HoSb2O4Cl (P4/mmm) by MACE-MPA-0 (machine-learned potential) → volume per atom 16 A^3/atom
TaSc₆O₁₂ (R3̄) by r2SCAN meta-GGA → crystal density 4.91 g/cm^3
In₂YLa₈ (Immm) by r2SCAN meta-GGA → elastic constant C11 46.4 GPa, elastic constant C12 30.5 GPa, elastic constant C13 24.9 GPa, elastic constant C22 46.2 GPa, elastic constant C23 32.6 GPa, elastic constant C33 34.1 GPa
Y₄N₂Te₂S (C2/m) by r2SCAN meta-GGA → average on-site force constant of Y 167 N/m, average on-site force constant of N 188 N/m, average on-site force constant of Te 88 N/m, average on-site force constant of S 100 N/m
Cu₃IrTa₄ (Pmmm), [010] axis strained uniaxially by +1.5% by HSE06 hybrid DFT → volume per atom 15 A^3/atom
brannerite-type V₂ZnO₆, hole carriers by r²SCAN + SOC → thermopower at 600 K for a doping level of 1e+18 cm⁻³ 717 uV/K, thermopower at 600 K for a doping level of 1e+19 cm⁻³ 518 uV/K, thermopower at 600 K for a doping level of 1e+20 cm⁻³ 322 uV/K, thermopower at 600 K for a doping level of 1e+21 cm⁻³ 143 uV/K
VZn₂N₃ (Cmc2₁), N self-interstitial (Nᵢ), μi fixed by the host's decomposition phases by r²SCAN with HSE06 band edges → charge-state +1 formation energy (EF at the VB maximum) 1.68 eV, charge-state 0 formation energy (EF at the VB maximum) 3.11 eV, charge-state -1 formation energy (EF at the VB maximum) 4.96 eV
SrSiAs₂O₈ (C2/m) by r2SCAN meta-GGA → B/G ratio 1.38, longitudinal wave velocity 6.04 km/s, transverse sound velocity 3.67 km/s, average elastic wave velocity vm 4.06 km/s, ΘD 520 K, minimum lattice thermal conductivity 1.4 W/m·K
MnNaPO₄ (Cmcm) by r²SCAN+U → theoretical smallest direct band-gap energy Eg,dir 4.46 eV
BaCuSeF (P4/nmm), Pm on Cu's site by HSE06 hybrid DFT (remark: 4f levels left out) → (−1/−2) double acceptor level above the valence band 2.32 eV, (−1/−2) double acceptor level below the conduction band 0.23 eV
BaTe2 (C2/m) by r²SCAN+rVV10 → hole effective mass along b 0.16 m0, hole effective mass mh* at 10° from [100] 0.40 m0, hole mass 10° off the ab-plane normal 2.5 m0
ScHgI₃ (C2/m) by r²SCAN+rVV10 → Vzz at the Sc nucleus -0.37 ×10²¹ V/m², EFG asymmetry parameter η at the Sc site 0.22, magnitude of e²qQ/h at the Sc site 1.97 MHz, highest nuclear quadrupole resonance frequency of scandium 0.420 MHz
VScO₄ (P2/c) by DFT (PBEsol) → mean distance between the scandium site and the 6 closest atoms 2.173 Å
Cu2FeRh3O7 (P-1) by r²SCAN+U → volume per atom 12 A^3/atom
YBa₂S₃ (P3̄m1) by r²SCAN+rVV10 → occupation n_5p per Ba atom 6.0, centroid of the occupied Ba 5p PDOS (EF = 0) -14.19 eV, occupation n_4d per Y atom 2.0, occupation n_3p per S atom 5.2, centroid of the occupied S 3p PDOS (EF = 0) -4.21 eV
Sn3Se2Cl2 (C2/m) by r²SCAN+rVV10 → in-plane electron mass 0.24 m0, electron effective mass mn* (density of states) 0.25 m0, Nc at 300 K 3.1e+18 cm⁻³, energy of the next conduction band above the lowest one 1.21 eV, hole effective mass mh* 0.29 m0, hole effective mass parallel to the layers 0.21 m0
Cs3NaIrO4 (C2/c) by HSE06 hybrid DFT → theoretical smallest direct band-gap energy Eg,dir 2.47 eV
a-SiO₂/largely crystalline HfO₂ stack with a dipole layer of 75% Mo/25% Te oxide by r2SCAN meta-GGA (remark: a learned potential made the glass) → ΔVT -0.479 V, thickness increment Δt 4.322 Å
K8Br5Cl3 (R-3m) by HSE06 hybrid DFT → theoretical band gap 5.8 eV
NpNi₂Na₂S₄ (C2/m) by r2SCAN meta-GGA → total magnetic moment per atom 0.0 μB per atom
Bi₂Ge₂Te₅ (R3m) by r²SCAN+rVV10 → elastic constant C11 71.4 GPa, elastic constant C12 22.4 GPa, elastic constant C13 16.6 GPa, elastic constant C33 40.5 GPa, elastic constant C44 13.2 GPa, elastic constant C14 3.7 GPa
Li2BaGaAlO2N2 (P2/m) by DFT-LDA → total magnetic moment per atom 0.0 μB per atom
Ni2TeS2 (P4/mmm) by r²SCAN+rVV10 → crystal density 5.53 g/cm^3, decomposition energy ΔEd (compound minus competing phases) 272 meV/atom, cohesive energy 3.85 eV per atom, DOS at EF 0.67 per eV per atom
CaCrO4 (Cmcm), holes by r²SCAN + SOC → thermopower at 300 K for a doping level of 1e+18 cm⁻³ 699 uV/K, thermopower at 300 K for a doping level of 1e+19 cm⁻³ 501 uV/K, thermopower at 300 K for a doping level of 1e+20 cm⁻³ 304 uV/K, thermopower at 300 K for a doping level of 1e+21 cm⁻³ 118 uV/K
Y₅Sb₄ (P6₃/mcm) by r²SCAN+rVV10 → mean Bader atomic volume of yttrium 17.9 Å3, mean Bader atomic volume of antimony 37.7 Å3
cubic Laves phase Zn₂Hf by HSE06 hybrid DFT → lattice parameter along the a axis 7.364 Å [experimental value: a = 7.32 Å (diffraction)]
Ca₃SbBO₃ (P6₃/mmc), O-site vacancy (V(O)), in the growth environment that most promotes this defect by r²SCAN with HSE06 band edges → charge-state +2 formation energy (EF at the VB maximum) 0.41 eV, charge-state +1 formation energy (EF at the VB maximum) 0.83 eV, charge-state 0 formation energy (EF at the VB maximum) 1.59 eV, charge-state -1 formation energy (EF at the VB maximum) 4.59 eV, charge-state -2 formation energy (EF at the VB maximum) 7.90 eV
Fd3̄m LaNi₂(111)/P6₃/mmc GaSe(0001) by r²SCAN+rVV10 with HSE06 band edges (remark: this method failed a lab check: a barrier's change between two metals on one substrate) → n-SBH 1.20 eV, p-SBH 0.60 eV
Mn6FeSnN2 (P4/mmm) by r2SCAN meta-GGA → occupation n_3d per Mn atom 5.6, centroid of the occupied Mn 3d PDOS (EF = 0) -2.86 eV, occupation n_3d per Fe atom 6.7, centroid of the occupied Fe 3d PDOS (EF = 0) -2.41 eV, occupation n_5s per Sn atom 1.6, centroid of the occupied Sn 5s PDOS (EF = 0) -8.51 eV
TmSm₃Cs₄Se₈ (R3̄m) by r²SCAN+rVV10 → electron effective mass mn* (density of states) 0.96 m0, Nc at 300 K 2.3e+19 cm⁻³, energy of the next conduction band above the lowest one 0.01 eV, hole effective mass mh* 0.74 m0, m*_DOS,h 1.5 m0, NV (300 K) 4.6e+19 cm⁻³
MoSrS₄ (I4₁/amd), +4.5% biaxial strain parallel to (001) by r2SCAN meta-GGA → harmonic mean of the directional hole effective masses 2.040 m0, energy difference ΔE with respect to the unstrained lattice 14.36 meV/atom, average in-plane stress (tensile positive) 1.590 GPa
FeNi (P4/nmm), (100) face, film 7.3 angstroms in thickness by EAM (force field) → γ_surf 2.0 J/m²